{"formula": "CaZrO3", "sg": "R-3", "xc": "DFT-r2SCAN", "computed band gap [eV]": 5.4}
{"formula": "BiLiSb2", "sg": "P-3m1", "xc": "DFT-r2SCAN", "energy of formation [eV/atom]": -0.1}
{"formula": "Janus SnSSe", "sg": "P3m1", "case": "sheet, 2 layers", "xc": "DFT (LDA)", "cleavage energy [J/m2]": 0.2}
{"formula": "DyTiO3Cl", "sg": "C2/m", "xc": "DFT-r2SCAN", "density [g/cm³]": 5.47, "energy above competing phases [meV/atom]": -23}
{"formula": "ordered In0.25Ga0.75S", "sg": "P3m1", "xc": "PBE+D3(BJ)", "lowest optical phonon at the zone centre (negative if imaginary) [cm⁻¹]": 23.05}
{"formula": "TaSiC2", "sg": "P-4m2", "xc": "PET-OMAD-S (machine-learned potential)", "remark": "without LO-TO splitting", "top optical phonon [cm-1]": 779}
{"formula": "monoclinic zinc diphosphide", "xc": "r²SCAN+rVV10", "net moment [μB/atom]": 0.0}
{"formula": "AlFe3H", "sg": "Pm-3m", "xc": "DFT-r2SCAN", "lead of parallel spins over the best other order [meV per magnetic atom]": 116}
{"formula": "rocksalt lanthanum antimonide", "sg": "Fm-3m", "case": "(001)-plane biaxial strain: -3%", "xc": "DFT (LDA)", "mean Fermi velocity [10⁵ m/s]": 5.699, "energy relative to the unstrained cell [meV/atom]": 35.04, "mean in-plane stress, positive in tension [GPa]": -6.105}
{"formula": "Ca2FeIrO6", "sg": "P21/c", "xc": "DFT-r2SCAN", "largest atomic moment [μB]": 3.46, "magnetisation [T]": 0.00, "size of the spin polarisation at Fermi level [%]": 0.0, "lead of parallel spins over the best other order [meV per magnetic atom]": -21.7}
{"formula": "WNiCuS4", "sg": "P-42c", "xc": "DFT-r2SCAN", "remark": "the magnetic order is undecided", "largest atomic moment [μB]": 0.72, "magnetisation [T]": 0.00, "lead of parallel spins over the best other order [meV per magnetic atom]": -0.6}
{"formula": "RuCoTa2", "sg": "Fm-3m", "xc": "DFT-r2SCAN", "density [g/cm³]": 14.25, "cohesive energy [eV/atom]": 6.97, "states at Fermi level [per eV per atom]": 0.66}
{"formula": "CrPt2O6", "sg": "Pm", "xc": "r²SCAN+U", "energy of formation [eV/atom]": -1.2}
{"formula": "ordered Sn0.75Ge0.25SSe", "sg": "P3m1", "case": "2D slab, 2-layer", "xc": "PBE+D3(BJ)", "cleavage energy [J/m2]": 0.4}
{"formula": "RbRh(SO4)2", "sg": "C2/m", "xc": "DFT-HSE06", "computed least direct gap [eV]": 3.47}
{"formula": "LaBi2", "sg": "I4/mmm", "xc": "r²SCAN+rVV10", "density [g/cm³]": 8.33, "energy above competing phases [meV/atom]": 172, "cohesive energy [eV/atom]": 3.81, "states at Fermi level [per eV per atom]": 0.40}
{"formula": "AuBaSb", "sg": "P63/mmc", "xc": "DFT-PBE", "density [g/cm³]": 7.93, "energy above competing phases [meV/atom]": -159, "cohesive energy [eV/atom]": 3.48, "states at Fermi level [per eV per atom]": 0.04}
{"formula": "Ag4CuI4Br", "sg": "I4", "xc": "r²SCAN+rVV10", "density [g/cm³]": 6.85, "energy above competing phases [meV/atom]": 56, "cohesive energy [eV/atom]": 2.64}
{"formula": "MoK2S3", "sg": "P321", "xc": "DFT-r2SCAN", "net moment [μB/atom]": 0.0}
{"formula": "D022 NbAl3", "sg": "I4/mmm", "xc": "DFT-PBEsol", "density of states within about 0.2 eV of the Fermi level [states/eV per atom]": 0.133, "Drude plasma energy (mean over directions) [eV]": 1.685, "Drude plasma energy (in the basal plane) [eV]": 1.624, "Drude plasma energy (along c) [eV]": 1.800, "resistivity times mean free path, ρλ (mean over directions) [10⁻¹⁶ Ω m²]": 71.96, "resistivity times mean free path, ρλ (in the basal plane) [10⁻¹⁶ Ω m²]": 79.00}
{"formula": "rhombohedral SbI3", "sg": "R-3", "experimental value": "band gap 2.1 eV (single crystal, 295 K, optical absorption)", "xc": "DFT-HSE06", "computed band gap [eV]": 2.6}
{"formula": "rutile germania", "case": "(001)-plane biaxial strain: -1.2%", "xc": "DFT-PBE", "lowest optical phonon at the zone centre (negative if imaginary) [cm⁻¹]": 164.4}
{"formula": "MoTa2", "sg": "Fmmm", "xc": "RPBE", "remark": "doubtful: it includes the strain energy of another functional's geometry", "energy of formation [eV/atom]": -0.1}
{"formula": "Ca3Al2N4", "sg": "C2/c", "xc": "DFT-r2SCAN", "net moment [μB/atom]": 0.0}